First-principles data

[LDA] TaNbC (space group P3m1), 1 + 1 superlattice: electronic density of states near the Fermi level (within about 0.4 eV) = 0.400 states/eV per atom
[r2SCAN] Ti3Co5B2 (space group P4/mbm): net magnetization = 0.00 μ_B/atom
[r²SCAN+D4] GaAlBr4 (space group Pnna): formation enthalpy = -1.05 eV/atom
[r2SCAN] Mn2BiSb (space group P-6m2): D_calc = 7.96 g/cm^3, energy relative to competing phases = -1 meV atom⁻¹, atomisation energy per atom = 2.96 eV/atom, total DOS at the Fermi energy = 0.42 per eV per atom
[PBEsol] rock-salt CaS (space group Fm-3m): length of lattice vector a = 5.639 Å, D_calc = 2.673 g/cm^3, mean distance to the closest neighbouring atom = 2.819 Å, mean interatomic distance between sulfur and its 6 nearest neighbouring atoms = 2.819 Å [experimental value: a = 5.7 Å (rock salt), density 2.59 g/cm³ (cubic, 298 K)]
[PET-OMat-S (machine-learned potential)] yttrium hypocarbide (Y2C) (space group R-3m): volume = 22.9 Å^3/atom [experimental value: volume 22.71 Å³/atom (diffraction)]
[rVV10] orthorhombic germanium monoselenide, 2D slab, 1 layer: energy of cleavage = 0.49 J m⁻²
[r²SCAN+rVV10] DyLuS3 (space group R32): formation enthalpy = -2.37 eV/atom
[r²SCAN+rVV10] BiSbTe (space group P3m1): Q_LSP (−ε′/ε″) at 250 nm = 1.03
[HSE06] InGaSi2S2 (space group P21/m): calculated band gap E_g = 1.94 eV
[G0W0@r²SCAN (with r²SCAN's spin-orbit coupling added)] Rb2LiTaO4 (space group I-4): calculated direct QP gap (G₀W₀+SOC) = 6.78 eV, calculated G₀W₀+SOC gap difference E_g(direct) − E_g(fundamental) = 0.00 eV
[linear response in PBEsol] MgAl2 (space group Immm): electron-phonon coupling constant = 0.49